Q: What does r²SCAN give for SrRhIrB2 (space group I-4m2)?
A: The distance between the nearest iridium and boron atoms is 2.11 angstrom, the distance between the nearest rhodium and boron atoms is 2.11 angstrom and the distance between the nearest strontium and rhodium atoms is 3.29 angstrom.

Q: What does HSE06 give for Ca$_3$Au$_2$Bi (space group P-3m1)?
A: The calculated band gap is 0.0 eV.

Q: What does r²SCAN give for La$_2$Co$_3$RuGe$_4$ (space group P-4m2)?
A: The compression modulus is 113 GPa.

Q: What does r²SCAN+D3(BJ) give for ordered W$_{0.6}$Mo$_{0.4}$S$_{1.2}$Se$_{0.8}$ (space group Cm)?
A: The atomic volume is 19 Å^3/atom.

Q: What does r²SCAN+rVV10 with HSE06 band edges give for Pnma Ni2Si(001) on Pnna BiTaO4(010) (remark: this method failed a lab check: a barrier's change between two metals on one substrate)?
A: The barrier height Φ$_{Bn}$ is 1.45 eV and the barrier height Φ$_{Bp}$ is 2.76 eV.

Q: What does r²SCAN with HSE06 band edges give for P at the Nb position (P$_\text{Nb}$) in B-diniobium pentoxide?
A: The (4+/2+) CTL above the VBM is 1.19 eV, the (4+/2+) CTL below the CBM is 2.88 eV, the (2+/0) CTL above the VBM is 1.48 eV, the (2+/0) CTL below the CBM is 2.59 eV and the (0/2−) CTL above the VBM is 3.92 eV.

Q: What does r²SCAN+rVV10 give for the PtGe$_2$(101)/TaNi$_2$(112) interface?
A: The ideal work of separation is 4.10 J m-2, the shortest interatomic distance across the interface is 2.27 angstrom and the contact potential difference Φ(PtGe$_2$) − Φ(TaNi$_2$) is 0.0446 eV.

Task: estimate the r²SCAN result for Zr$_2$InGa$_2$ (space group P4/mbm).
Answer: modulus of elasticity in shear 73.3 GPa, E 181 GPa, ν 0.24, ρ$_{calc}$ 7.50 g/cm3, K 115 GPa and Ranganathan–Ostoja-Starzewski anisotropy index 0.47

Q: What does r²SCAN give for MnFe$_7$ (space group Im-3m)?
A: The ρ$_{calc}$ is 7.64 g/cm3, the energy relative to the most stable decomposition products is 64 meV per atom, the energy of cohesion is 4.42 eV per atom and the DOS(E$_F$) is 0.59 per eV per atom.

In the lab, LiAlO2 (phase not stated) shows a refractive index of 1.6223 (at 589 nm, middle principal value).
Task: estimate the r²SCAN result for layered alpha-lithium aluminium oxide.
Answer: ion-clamped dielectric constant 2.91, lattice contribution to the static dielectric constant 8.13, real part of the refractive index 1.71, birefringence 0.049, normal-incidence reflectance below the band gap 0.068 and electronic polarizability 2.97 Å³ per formula unit

Q: What does r²SCAN + SOC give for C$_{18}$H$_{20}$O$_4$ (space group P-1)?
A: The VB spin splitting is 0.00 meV, the valence-band linear Rashba/Dresselhaus spin-splitting coefficient is 0.00 eV Å, the conduction-electron spin splitting is 0.00 meV and the k-linear conduction-band spin-splitting coefficient is 0.00 eV Å.

Q: What does r²SCAN give for cubic sodium tetraselenophosphate (space group I-43m)?
A: The quadrupole asymmetry parameter for selenium is 0.00.

Task: estimate the r²SCAN result for ordered Hf$_{0.5}$Ti$_{0.5}$As (space group P-3m1).
Answer: reflection dip wavelength λ$_{dip}$ 500 nm and R at the reflectance dip 38 %

Q: What does GGA-PBEsol give for Sr$_2$Au$_3$AlGe$_4$ (space group P-4m2)?
A: The atomic volume is 21 Å^3/atom.

Task: estimate the r²SCAN result for YAuZn$_3$ (space group P2$_1$/m).
Answer: mean Bader charge on yttrium atoms 1.72 e, mean Bader charge on gold atoms -1.31 e and mean Bader charge on zinc atoms -0.14 e

Q: What does r²SCAN give for La3Y13O24 (space group C2)?
A: The highest electromechanical coupling k² in the thickness-shear mode is 0.2 %, the largest effective transverse piezoelectric coefficient of a clamped film is 0.10 C m⁻² and the largest energy harvesting figure of merit e$_{31}$,f²/ε is 0.08 GPa.

Task: estimate the r²SCAN+rVV10 result for Rb3Ce3PuS8 (space group R-3m).
Answer: magnetic polarization J 0.18 T and spin polarization ratio at the Fermi level 100 %

Task: estimate the r²SCAN+rVV10 result for C$_{11}$H$_{11}$BrN$_2$O$_2$ (space group P2$_1$).
Answer: distance to the convex hull 245 meV per atom, energy of cohesion 4.90 eV per atom and ρ$_{calc}$ 1.71 g/cm3

Task: estimate the r²SCAN result for LaNiRhSi$_2$ (space group I-4m2).
Answer: g(E$_F$) 0.55 per eV per atom

Q: What does r²SCAN+rVV10 give for Rb3La2PuTe6 (space group C2/m)?
A: The distance to the convex hull is 0.0 meV per atom, the energy of cohesion is 4.12 eV per atom, the ρ$_{calc}$ is 5.36 g/cm3 and the formation energy per atom including spin-orbit coupling is -1.634 eV per atom.

Task: estimate the r²SCAN result for Hf$_2$ZrN (space group Cmmm).
Answer: per cent change in a-axis length for a unit-cell volume change of 1 per cent 0.38, Δb/b (%) per 1% ΔV/V 0.34 and % change in c per 1% change in cell volume 0.28

Q: What does r²SCAN + SOC give for sillenite Bi$_{25}$FeO$_{40}$ (space group P23)?
A: The iron orbital moment m$_{orb}$ for S ∥ a is 0.012 μ_B.

Q: What does HSE06+D3 give for ordered GaTeBr$_{0.5}$I$_{0.5}$ (space group Cm) (on the lattice of Al2Te2BrI)?
A: The lowest zone-center optical phonon frequency (negative if imaginary) is 27.62 cm^-1.

Task: estimate the r²SCAN result for ordered RuSb$_{1.5}$P$_{0.5}$ (space group Pm) (at 600 K).
Answer: cutoff frequency for 50% of the phonon heat transport 75 cm^-1 and cutoff frequency for 90% of the phonon heat transport 154 cm^-1

Task: estimate the GGA-PBEsol result for MgHgZnS3 (space group P3m1).
Answer: lowest zone-center optical phonon frequency (negative if imaginary) 35.17 cm^-1

Q: What does r²SCAN give for V$_3$RuIr$_2$ (space group P4/mmm)?
A: The vanadium 3d density of states at the Fermi energy per eV per vanadium atom is 1.12, the ruthenium 4d density of states at the Fermi energy per eV per ruthenium atom is 0.56 and the iridium 5d density of states at the Fermi energy per eV per iridium atom is 0.37.

When AgVO3 (C2/c) is measured, the volume is 14.08 Å³/atom (diffraction).
Task: estimate the MACE-MPA-0 (machine-learned potential) result for silver vanadium trioxide (space group R-3).
Answer: atomic volume 13 Å^3/atom

Q: What does r²SCAN+rVV10 give for Ta$_2$Mo$_2$O$_{11}$ (space group R-3m)?
A: The atomic volume is 15 Å^3/atom.

Task: estimate the r²SCAN result for HfTaFeCo (space group F-43m).
Answer: ε$_2$^inter(3 eV) 19 and ε$_2$^inter(5 eV) 11

Task: estimate the r²SCAN + SOC result for p-type carriers in Ca$_4$MgF$_{10}$ (space group I4/m).
Answer: Seebeck coefficient at 600 K and a carrier concentration of 1e+18 cm⁻³ 822 μV/K, Seebeck coefficient at 600 K and a carrier concentration of 1e+19 cm⁻³ 624 μV/K, Seebeck coefficient at 600 K and a carrier concentration of 1e+20 cm⁻³ 426 μV/K and Seebeck coefficient at 600 K and a carrier concentration of 1e+21 cm⁻³ 232 μV/K

Q: What does HSE06 give for the K 2p3/2 core level of K4OsO6 (space group R-3c)?
A: The core-level-to-VBM binding energy difference is 289.65 eV.

Task: estimate the r²SCAN result for Y2Pd4Pt2B (space group P4/mmm).
Answer: atomic volume 16 Å^3/atom